formula; space group; case; theory; remark; V/N [Å^3/atom]; measured
omega-phase FeCu2Al7; -; -; r²SCAN; -; 14; volume = 14.92 Å³/atom (diffraction)
Ruddlesden-Popper Sr2TiO4; -; -; r²SCAN; -; 14; volume = 13.58 Å³/atom (diffraction)
Ti2PdZn; I4/mmm; -; r²SCAN; -; 15; -
Hf1.25Y3.75Ge4; Pnma; random alloy; r²SCAN; The cell didn't keep the structure that is given, since it was strained by 6%, so its values are those of a distorted form; 23; -
MgTi2B6; C2/m; -; r²SCAN; -; 9; -
K2HgSnSe4; I-42m; -; r²SCAN+rVV10; -; 28; volume = 28.27 Å³/atom (diffraction)
Fr3RbAg4; Pmmm; -; PET-MAD-S 1.6 (machine-learned potential); -; 44; -
intermetallic Ca4LaY3Zn4; Cm; -; r²SCAN; -; 29; -